Within r2SCAN, IrBaK2O5 (space group No. 71) is found to have a V/N of 16.0 Å^3/atom.

TeSeO4 (space group P-1) was studied in rev-vdW-DF2, where its V/N equals 15.5 Å^3/atom. Measurements on TeSeO4 (P1) find a volume of 15.14 Å³/atom (diffraction).

niobium diselenide (NbSe2) (space group No. 194) was studied in vdW-DF3-opt2, where its V/N equals 21.3 Å^3/atom. As measured, it has a volume of 21.44 Å³/atom (diffraction).

Within GFN1-xTB (tight binding), WNb3S8 (space group No. 166) is found to have a V/N of 16.2 Å^3/atom.

Within PBEsol, CaHgGe (space group P63/mmc) is found to have a V/N of 23.6 Å^3/atom.

antiperovskite lithium oxychloride was studied in r2SCAN+rVV10, where its V/N equals 11.3 Å^3/atom.

Bi7Li3S12 (space group No. 12) was studied in r2SCAN, where its V/N equals 23.9 Å^3/atom.

Within PBEsol, rocksalt mercuric oxide is found to have a V/N of 14.2 Å^3/atom. In experiments on HgO (Imm2), the volume is 16.13 Å³/atom (diffraction).

Within r2SCAN, Ni3Sn-type LaAl3 (space group P63/mmc) is found to have a V/N of 22.4 Å^3/atom.

Within r2SCAN, VMo2S4 (space group C2/c) is found to have a V/N of 16.6 Å^3/atom. Experimentally, VMo2S4 (C2/m) has a volume of 16.03 Å³/atom (diffraction).

Within r2SCAN, IrMnTiGe (space group No. 216) is found to have a V/N of 13.3 Å^3/atom.

Ba3OSe2 (space group No. 164) was studied in MS0, where its V/N equals 30.9 Å^3/atom.

Within r2SCAN, CuPdBaSi (space group No. 160) is found to have a V/N of 22.2 Å^3/atom.

MgGa (space group C2/m) was studied in r2SCAN, where its V/N equals 18.8 Å^3/atom. In the lab, MgGa (I41/a) shows a volume of 19.16 Å³/atom (diffraction).

Within PET-OMAD-S (machine-learned potential), Sc2InAlN4 (space group R-3m) is found to have a V/N of 10.8 Å^3/atom.

RhP3O9 (space group No. 2) was studied in r2SCAN, where its V/N equals 13.8 Å^3/atom.